{"compound": "ZrPt8", "space_group": "I4/mmm", "method": "DFT (r2SCAN)", "smallest platinum–platinum separation d_min [Å]": 2.78, "NN Zr–Pt separation [Å]": 2.80}
{"compound": "YFeAl", "space_group": "Imma", "method": "DFT (r2SCAN)", "mean net atomic charge of Y from Bader analysis [e]": 1.43, "mean net atomic charge of Fe from Bader analysis [e]": -1.00, "mean net atomic charge of Al from Bader analysis [e]": -0.43}
{"compound": "In5GaAs6", "space_group": "P31m, trigonal", "method": "r2SCANh", "computed energy band gap [eV]": 0.58}
{"compound": "NaTa3N5", "space_group": "Cmcm, orthorhombic", "system": "holes", "method": "HSE06 + SOC", "Seebeck coefficient S at T = 600 K and doping concentration 1e+18 cm⁻³ [uV/K]": 8, "Seebeck coefficient S at T = 600 K and doping concentration 1e+19 cm⁻³ [uV/K]": 8, "Seebeck coefficient S at T = 600 K and doping concentration 1e+20 cm⁻³ [uV/K]": 7, "Seebeck coefficient S at T = 600 K and doping concentration 1e+21 cm⁻³ [uV/K]": 1}
{"compound": "R-3m MgAl2Se4(0001) on P63/mmc InGaO3(0001)", "method": "r2SCAN+rVV10", "work per unit area to separate the interface into two free surfaces [J m-2]": 0.24, "shortest nearest-neighbor distance across the interface [Å]": 3.19, "interface dipole potential [eV]": -0.23}
{"compound": "ScPt2Si", "space_group": "Cmcm, orthorhombic", "method": "linear response in r2SCAN", "electron-phonon coupling constant λ (r2SCAN)": 0.35}
{"compound": "Sr2ScMg3Sn4", "space_group": "P-4m2, tetragonal", "method": "DFT (r2SCAN)", "mean ε2 over 800–2500 nm (interband only, no Drude term)": 7.3}
{"compound": "GaSb–GaAsSb (Sb fraction 0.875) heterointerface, strained to GaSb (001)", "method": "HSE06 + SOC", "conduction-band edge of GaAs0.125Sb0.875 above that of GaSb [eV]": -0.163, "valence-band edge of GaSb above that of GaAs0.125Sb0.875 [eV]": 0.0119, "computed energy gap of GaSb [eV]": 0.589, "computed energy gap of GaAs0.125Sb0.875 [eV]": 0.438}
{"compound": "Ti3AuN", "space_group": "Pm-3m, cubic", "system": "(001) in-plane biaxial strain of +1%", "method": "DFT (r2SCAN)", "minimum optical phonon frequency ω_min at the Γ point (imaginary modes negative) [cm⁻¹]": 129.7}
{"compound": "La3Sb2Te", "space_group": "P-3m1, trigonal", "method": "PET-OMat-S (machine-learned potential)", "minimum optical phonon frequency ω_min at the Γ point (imaginary modes negative) [cm⁻¹]": 65.09}
{"compound": "La2ScNi9", "space_group": "R-3m, rhombohedral", "method": "DFT (r2SCAN)", "average atomic basin volume of lanthanum from Bader analysis [Å^3]": 19.3, "average atomic basin volume of scandium from Bader analysis [Å^3]": 11.2, "average atomic basin volume of nickel from Bader analysis [Å^3]": 13.6}
{"compound": "sinoite (Si2N2O)", "system": "H interstitial complexed with an O-site vacancy", "method": "hybrid DFT (HSE06)", "remark": "v_O–H_i(+3) is lower with its parts further apart", "total spin moment for q = +3 [μB]": 0}
{"compound": "Al3PAs2", "space_group": "P3m1", "system": "+1% uniaxial strain along [1-100]", "method": "DFT (PBEsol)", "minimum optical phonon frequency ω_min at the Γ point (imaginary modes negative) [cm⁻¹]": 64.71, "mean κ_lat (T = 300 K) [W/m-K]": 45.84, "lattice thermal conductivity perpendicular to the c axis at 300 K [W/m-K]": 50.93, "c-axis phonon thermal conductivity κph at T = 300 K [W/m-K]": 35.66, "lattice thermal conductivity (κxx + κyy + κzz)/3 at 300 K with one isotope per element [W/m-K]": 45.84}
{"compound": "MgSO4", "space_group": "Pmn21, orthorhombic", "method": "r2SCAN shifted to the HSE06 gap", "zero-frequency electronic refractive index": 1.62, "electronic part of the relative permittivity (εel)": 2.62, "589 nm refractive index": 1.63, "double refraction at long wavelengths": 0.030, "double refraction for 589 nm light": 0.031, "Abbe number (νd)": 91, "experimental value": "MgSO4 (rhombic): refractive index = 1.56 (at 589 nm)"}
{"compound": "Ni3OF5", "space_group": "P1, triclinic", "method": "r2SCAN+U shifted to the HSE06 gap", "zero-frequency electronic refractive index": 1.68, "electronic part of the relative permittivity (εel)": 2.83, "589 nm refractive index": 1.74, "double refraction at long wavelengths": 0.048, "double refraction for 589 nm light": 0.055, "Abbe number (νd)": 14}
{"compound": "ordered Mg0.5Hg0.5Te", "space_group": "P-4m2, tetragonal", "system": "conduction-band electrons", "method": "r2SCAN + SOC", "Seebeck coefficient S at T = 600 K and doping concentration 1e+18 cm⁻³ [uV/K]": -305, "Seebeck coefficient S at T = 600 K and doping concentration 1e+19 cm⁻³ [uV/K]": -138, "Seebeck coefficient S at T = 600 K and doping concentration 1e+20 cm⁻³ [uV/K]": -84}
{"compound": "HfRhPdAl", "space_group": "F-43m, cubic", "method": "DFT (r2SCAN)", "interband ε2 at 3 eV": 12, "interband ε2 at 5 eV": 13}
{"compound": "La2CoAgN", "space_group": "P4/mmm", "method": "DFT (r2SCAN)", "magnitude of e²qQ/h at the Co site [MHz]": 73.0, "Co NQR frequency ν_NQR (highest line) [MHz]": 15.6, "electric field gradient Vzz at Ag [×10²¹ V/m²]": 2.04, "electric field gradient asymmetry η at the silver nucleus": 0.10, "electric field gradient Vzz at N [×10²¹ V/m²]": 0.07, "electric field gradient asymmetry η at the nitrogen nucleus": 0.26}
{"compound": "Na2Ga2Te3Se", "space_group": "C2, monoclinic", "method": "r2SCAN+rVV10", "electric field gradient Vzz at Na [×10²¹ V/m²]": 0.96, "electric field gradient asymmetry η at the sodium nucleus": 0.41, "magnitude of e²qQ/h at the Na site [MHz]": 2.43, "Na NQR frequency ν_NQR (highest line) [MHz]": 1.25, "electric field gradient Vzz at Ga [×10²¹ V/m²]": 3.21, "electric field gradient asymmetry η at the gallium nucleus": 0.09}
{"compound": "Rb2Tl3InBr6", "space_group": "C2/m, monoclinic", "method": "r2SCAN+rVV10", "electron effective mass m* [m_e]": 0.45}
{"compound": "TaFeGe", "space_group": "Pnma, orthorhombic", "method": "r2SCAN + SOC", "Fe orbital moment for magnetization along the b axis [μB]": 0.142, "m_orb(Fe) for M ∥ a [μB]": 0.126}
{"compound": "Ga4SbN3", "space_group": "P63mc, hexagonal", "method": "hybrid DFT (HSE06)", "computed direct band gap [eV]": 0.233}
{"compound": "Hf2ZrNiPd3As4", "space_group": "Pm, monoclinic", "method": "DFT (r2SCAN)", "plasma energy [eV]": 0.92, "Fermi-surface rms average of vF [×10⁵ m/s]": 2.23, "resistivity–mean free path product (ρλ) [×10⁻¹⁶ Ω m²]": 144, "ħω_p,min [eV]": 0.61, "largest intraband plasma frequency [eV]": 1.15, "ρλ product along the best axis [×10⁻¹⁶ Ω m²]": 87.6}
{"compound": "Cu2CdGeSTe3", "space_group": "Cm, monoclinic", "method": "SevenNet-0 (machine-learned potential)", "minimum optical phonon frequency ω_min at the Γ point (imaginary modes negative) [cm⁻¹]": 37.54}
{"compound": "EuMg2Ge2", "space_group": "I4/mmm", "method": "PET-OMat-S (machine-learned potential)", "heat of formation [eV/atom]": -0.48}
{"compound": "Sc5Ni", "space_group": "P63/mmc, hexagonal", "method": "MACE-MPA-0 (machine-learned potential)", "average volume per atom [Å^3/atom]": 21.7}
{"compound": "SiI4", "space_group": "Pa-3", "method": "optB88-vdW", "average volume per atom [Å^3/atom]": 41.7, "experimental value": "volume = 42.98 Å³/atom (diffraction)"}
{"compound": "CsNi(CN)2Br", "space_group": "I4/mmm, tetragonal", "method": "DFT (r2SCAN)", "F_vib(50 K) [meV atom⁻¹]": 77, "F_vib(100 K) [meV atom⁻¹]": 72, "F_vib(200 K) [meV atom⁻¹]": 54, "F_vib(298 K) [meV atom⁻¹]": 27, "F_vib(600 K) [meV atom⁻¹]": -92, "F_vib(1000 K) [meV atom⁻¹]": -303}
{"compound": "chalcopyrite ZnSiP2", "space_group": "I-42d", "method": "DFT (r2SCAN)", "theoretical density [g/cc]": 3.420, "mean nearest-neighbor separation [Å]": 2.280, "unit-cell edge length a [Å]": 5.373, "cell length c [Å]": 10.46, "Zn–neighbour distance averaged over the 4 closest atoms [Å]": 2.361, "experimental value": "density = 3.35 g/cm³ (chalcopyrite, pycnometric), a = 5.4, c = 10.441 Å (chalcopyrite, 298 K)"}
{"compound": "CuTaS3", "space_group": "Pnma, orthorhombic", "method": "strained cells' stresses (r2SCAN+rVV10)", "longitudinal elastic stiffness given to AMSET [GPa]": 94}
{"compound": "Sc3Ni2Ag", "space_group": "P4/mmm, tetragonal", "method": "DFT (r2SCAN)", "g(EF) [per eV per atom]": 0.67}
{"compound": "Mg2Rh5ZnB2", "space_group": "P4/mbm, tetragonal", "method": "DFT (r2SCAN)", "electric field gradient Vzz at Mg [×10²¹ V/m²]": -0.48, "electric field gradient asymmetry η at the magnesium nucleus": 0.10, "magnitude of e²qQ/h at the Mg site [MHz]": 2.29, "Mg NQR frequency ν_NQR (highest line) [MHz]": 0.687, "electric field gradient Vzz at Zn [×10²¹ V/m²]": 0.11, "electric field gradient asymmetry η at the zinc nucleus": 0.00}